First-principles data

[r2SCAN+rVV10] CsNa2S4Sb (No. 121): atomic volume = 29 Å³/atom
[r2SCAN+rVV10] BaYCuTeSe2 (Cmcm): enthalpy of formation = -1.7 eV per atom
[DFT (r2SCAN)] Al4CuInS8 (No. 160) (remark: signs depend on the cell's orientation): electronic EO coefficient r22^el = 0.75 pm/V, electronic EO coefficient r51^el = -0.51 pm/V, electronic EO coefficient r33^el = 0.52 pm/V, electronic EO coefficient r13^el = -0.52 pm/V
[r2SCAN+rVV10] NaTl-type LiGa (100) deposited on hexagonal aluminum nitride (10-10) (remark: this method failed a lab check: work of separation): work of separation = 1.46 J m⁻²
[r2SCAN with HSE06 band edges] ε-Bi2O3 (No. 56), Cl_O, site 8e at 0.13 0.06 0.83: zero-phonon line for hole capture in charge state 0 = 2.45 eV, lattice relaxation energy for hole capture by the 0 charge state = 0.79 eV, mean phonon energy Eph for capture of a hole by the 0 charge state = 39 meV, lower bound on the Huang–Rhys factor S for hole capture in charge state 0 = 20.5, classical nonradiative hole-trapping barrier (defect charge 0 before capture) = 0.87 eV, emission peak energy for radiative hole capture in charge state 0 = 1.66 eV
[DFT (r2SCAN)] MgO6SiY2 (No. 87): electron effective mass = 0.65 m0
[r2SCAN with HSE06 band edges] Mg3MoN4 (No. 31), Fe_Mg, site 4b at 0.25 0.33 0.5: PL band width W(300 K) for hole capture by the 0 state = 0.46 eV
[r2SCAN+rVV10 shifted to the HSE06 gap] Sc2Te3 (No. 2): refractive index extrapolated to infinite wavelength = 3.28, electronic part of the relative permittivity (εel) = 10.7, index of refraction at 589 nm = 4.21, long-wavelength birefringence = 0.060, Δn at 589 nm = 0.591, E_onset (direct absorption, α = 1/μm) = 1.39 eV
[hybrid DFT (HSE06)] cubic AsGa, nearest-neighbor B_Ga–O_As pair: metastable donor level (0/1+) above Ev = 0.98 eV, metastable donor level (0/1+) below Ec = 0.37 eV, metastable acceptor level (1−/0) above Ev = 0.40 eV, metastable acceptor level (1−/0) below Ec = 0.95 eV, metastable double acceptor level (2−/1−) above Ev = 1.30 eV, metastable double acceptor level (2−/1−) below Ec = 0.05 eV
[MS2] rock-salt SeYb: atomic volume = 24 Å³/atom [experimental value: volume = 26.09 Å³/atom (diffraction)]
[r2SCAN+rVV10] chromium (110)/calcium tungstate (112) (scheelite type) (remark: this method failed a lab check: a work of adhesion's change between two substrates): work of separation = 1.26 J m⁻², min(W_sep, 2γ_metal) = 1.26 J m⁻², Young contact angle θY = 127 °
[DFT (r2SCAN)] Cd4LuMn2S18Sc2Tl3Zn6 (No. 164): density ρ = 4.94 g/cm^3, signed distance to the hull of all other phases (positive above) = 29 meV atom⁻¹, cohesive energy = 3.68 eV per atom, DOS(EF) = 0.00 per eV per atom